First-principles data

compound	space group	system	measured	functional	remark	result
HfO2: polar orthorhombic HfO2 with 2 O, 1 Zr and 2 H added, and 1 Hf removed, in charge state +2, structure f0a382	-	-	-	PBEsol	-	E − E_start -0.34 eV
KNa2BP2	C2/m	-	-	r2SCAN+rVV10	-	ρ_calc 1.74 g cm⁻³; energy relative to the most stable decomposition products 30 meV/atom; E_coh 3.23 eV atom⁻¹
RbNb3O2N4	P-1	-	-	r2SCAN+rVV10	-	atomic volume 15.2 Å3/atom
BiInSe3	No. 11	-	-	PBE0@PBE	-	calculated direct band gap 1.411 eV
bismuth oxyselenide	No. 139	(001) in-plane biaxial strain of +1.5%	unstrained Bi2O2Se (I4/mmm): thermal conductivity 1 W/(m K) (polycrystal, 295 K, measured total); unstrained Bi2O2Se (I4/mmm): thermal conductivity 1.74 W/(m K) (single crystal, in the basal plane, 300 K, frequency-domain thermoreflectance), thermal conductivity 0.92 W/(m K) (single crystal, along c, 300 K, frequency-domain thermoreflectance)	DFT-PBEsol	-	lowest optical-branch frequency at the BZ center (negative for an imaginary mode) 28.81 cm⁻¹; average lattice thermal conductivity at 300 K 1.613 W m-1 K-1; κ_lat ⊥ c at 300 K 1.927 W m-1 K-1; lattice thermal conductivity parallel to c (300 K) 0.985 W m-1 K-1; orientation-averaged phonon thermal conductivity at 300 K for isotopically pure material 1.618 W m-1 K-1
ZrSnF6	No. 13	-	-	r2SCAN+rVV10	-	magnetic moment per atom 0.00 μB per atom
Ca5Ni2O8	No. 71	-	-	r2SCAN+U	-	ρ_calc 3.82 g cm⁻³; energy relative to the most stable decomposition products 91 meV/atom
vanadium monoxide	No. 160	-	VO (cubic, defect NaCl type, Fm-3m): density 5.76 g/cm³	r2SCAN+U	-	ρ_calc 5.50 g cm⁻³; energy relative to the most stable decomposition products 47 meV/atom
CaBeZnAs2	No. 156	-	-	DFT-r2SCAN	-	ρ_calc 4.53 g cm⁻³; energy relative to the most stable decomposition products 43 meV/atom; E_coh 3.36 eV atom⁻¹
MgRh2P2	No. 154	-	-	DFT-r2SCAN	-	magnetic moment per atom 0.00 μB per atom
K7Sr2P	P-3m1	-	-	DFT-r2SCAN	-	ρ_calc 1.25 g cm⁻³; energy relative to the most stable decomposition products 22 meV/atom; E_coh 1.59 eV atom⁻¹; DOS(E_F) 0.63 per eV per atom
NiAlSi2	No. 156	-	-	a learned potential, quasi-harmonic to first order, on a structure that the potential relaxed and DFT didn't	-	mean linear thermal expansivity at 300 K calculated with a machine-learned force field (MLFF) 7.6 ppm/K; average coefficient of linear thermal expansion between 300 and 1000 K from a machine-learned interatomic potential 8.6 ppm/K; Grüneisen γ (300 K, ML potential) 1.23; thermal pressure coefficient αK_T at 300 K (MLIP) 2.81 MPa/K; lattice thermal expansion coefficient (1/a)(da/dT) at 300 K with an ML potential 7.6 ppm/K; coefficient of thermal expansion in the b direction at 300 K calculated with a machine learning interatomic potential 7.6 ppm/K
KCrSn2O6	No. 6	-	-	r2SCAN+U	the magnetic order is undecided	maximum local moment m_max 2.49 μ_B; spontaneous magnetization 0.00 T; E(lowest non-FM order) − E(FM) 0.0 meV per magnetic atom
iron	No. 225	-	volume 11.58 Å³/atom (diffraction)	MEAM (force field)	-	atomic volume 11.8 Å3/atom
cubic K3Sb	Fm-3m	-	-	DFT-PBEsol	doubtful	static k value 18.7
LuRu2C2	R-3m	no spin	-	DFT-r2SCAN	-	ρ_calc 10.49 g cm⁻³; E_coh 6.56 eV atom⁻¹; DOS(E_F) 0.526 per eV per atom
pyrite-type platinum diantimonide	No. 205	-	-	DFT-r2SCAN	-	density of states within about 0.4 eV of the Fermi energy 0.129 states/eV per atom
Cs3BN2	No. 139	-	-	DFT-HSE06	-	calculated smallest direct gap 2.45 eV
Gd4TiO4Se4	No. 12	-	-	DFT-PBE	-	ρ_calc 6.75 g cm⁻³; energy relative to the most stable decomposition products -14 meV/atom; E_coh 5.93 eV atom⁻¹
Li2Al2SiS6	No. 43	-	-	DFT-r2SCAN	-	atomic volume 21.3 Å3/atom
10^17.4 cm⁻³ Na-doped SnO from growth at 610 °C and anion share 1	-	-	-	r2SCAN	-	log10 hole carrier concentration (cm-3) 19.35; μ − μ_sat -0.565 eV
zincblende gallium phosphide	No. 216	under 1.5 GPa	GaP (F-43m): electron mass 0.25 m_e (n-type, cyclotron mass, B along [100], pulsed-field cyclotron resonance)	MS2	-	conduction-band effective mass 0.33 mₑ
chalcopyrite-type NaPN2	-	(001) in-plane biaxial strain of +1.5%	-	DFT-PBEsol	without LO-TO splitting	highest Γ-point phonon frequency 1072 cm⁻¹
Mn4O3F5	No. 44	-	-	DFT-r2SCAN	-	maximum local moment m_max 3.59 μ_B; spontaneous magnetization 0.00 T; absolute DOS spin polarization at E_F 0.0 %; E(lowest non-FM order) − E(FM) -8 meV per magnetic atom
AlBNAs	R3m	-	-	PET-OMAD-S+D3(BJ) (machine-learned potential)	-	atomic volume 12.1 Å3/atom
cesium pentazolate	No. 108	-	-	DFT-HSE06	-	enthalpy of formation 0.05 eV atom⁻¹
Si16Sb6As32Te9	No. 147	-	-	DFT-HSE06	-	calculated smallest direct gap 0.58 eV
AgBr	P4/nmm	-	AgBr (Fm-3m): volume 24.04 Å³/atom (diffraction)	vdW-DF-cx	-	atomic volume 25.4 Å3/atom
Tl2FeIF4	No. 38	-	-	DFT-r2SCAN	-	atomic volume 21.1 Å3/atom
Li6MgBr6Cl2	No. 44	-	-	DFT-r2SCAN	-	atomic volume 21.1 Å3/atom
AcTiO3	No. 221	-	-	DFT-r2SCAN	-	ρ_calc 8.40 g cm⁻³; energy relative to the most stable decomposition products 5 meV/atom; E_coh 6.85 eV atom⁻¹; DOS(E_F) 0.35 per eV per atom
Ti2CGe	P63/mmc	on the lattice of Ti2CS	-	DFT-PBEsol	doubtful	density of states within about 0.2 eV of the Fermi energy 0.595 states/eV per atom